First-principles data

* FeNi3Se4 in P-43m: DFT (r2SCAN) volume 19.4 Å³/atom
* C32H34N4O10 in P-1: r²SCAN+rVV10 volume 9.0 Å³/atom
* LuAlTa2O8 in Cmmm: hybrid DFT (HSE06) volume 11.5 Å³/atom
* tantalum oxyphosphate (TaO(PO4)) in Imm2: DFT (r2SCAN) volume 11.8 Å³/atom; vs experiment: TaO(PO4) (P21/c): volume 14.08 Å³/atom (diffraction)
* CN5Ta5W in P3m1: DFT (r2SCAN) volume 10.8 Å³/atom
* ruthenium(IV) oxide (RuO2) in I4/m: r²SCAN+rVV10 volume 13.0 Å³/atom; vs experiment: RuO2 (P42/mnm): volume 10.46 Å³/atom (diffraction)
* Ba2Ga4Se5Te3 in Pm: HISS volume 31.6 Å³/atom
* AlMgNbRu in F-43m: DFT (r2SCAN) volume 15.5 Å³/atom